Calculated properties

formula & space group & case & functional & remark & result & experiment \\
\hline
Mg$_{2}$Mn$_{3}$O$_{8}$ & #31 & - & r²SCAN+U & - & shear modulus of elasticity 72.5 GPa; elastic modulus 188 GPa; Poisson ratio (ν) 0.30; density 4.29 g/cm3; hydrostatic bulk modulus 152 GPa; universal elastic anisotropy index 0.96 & - \\
AlB2-type CrB$_{2}$ & - & -1% biaxial strain in the (0001) plane & hybrid DFT (HSE06) & doubtful & average volume per atom 7.8 Å3/atom & unstrained CrB2 (P6/mmm): volume = 7.82 Å³/atom (diffraction) \\
Sc(NH$_{3}$)Br$_{3}$ & #2 & - & r²SCAN+rVV10 shifted to the HSE06 gap & - & index of refraction at 13° to the a-axis for a wavelength of 589 nm 1.88; index of refraction at 589 nm for light polarized 39° from the c-axis 1.90; refractive index at 589 nm in a direction 50° from the b axis 1.95 & - \\
MgFeCr$_{4}$O$_{8}$ & #8 & at 600 K & r²SCAN+U & - & κ$_{L}$ along a 9.2 W/m-K; lattice thermal conductivity κ$_{l}$ in the b direction 9.3 W/m-K; lattice thermal conductivity κ$_{l}$ in the c direction 9.5 W/m-K & - \\
Sr$_{3}$Pt$_{4}$In$_{2}$ & #12 & - & DFT (r2SCAN) & - & free-carrier plasma frequency 3.86 eV; rms band velocity at the Fermi level 5.52 ×10⁵ m/s; figure of merit ρ$_{0λ}$ 20.0 ×10⁻¹⁶ Ω m²; smallest principal plasma frequency 2.24 eV; ω$_{p}$,max 5.15 eV; resistivity × MFP along the best axis 12.2 ×10⁻¹⁶ Ω m² & - \\
Nb$_{5}$Pd$_{4}$As$_{4}$ & #87 & - & DFT (r2SCAN) & - & DOS(E$_{F}$) 0.41 per eV per atom & - \\
gamma2-Mn$_{5}$Al$_{8}$ & - & - & PBEsol+DMFT at 600 K with a fixed double counting & - & magnetic-ion contribution to the states at the poorer edge of the DMFT gap (0 if there is no gap or a wide band sets it) 0.00 %; average long-lived magnetic moment of the Mn atoms from DMFT 1.75 μB & - \\
Ba$_{6}$Au$_{2}$AsI$_{3}$ & #12 & - & r²SCAN+rVV10 & - & magnetic moment 0.00 μB per atom & - \\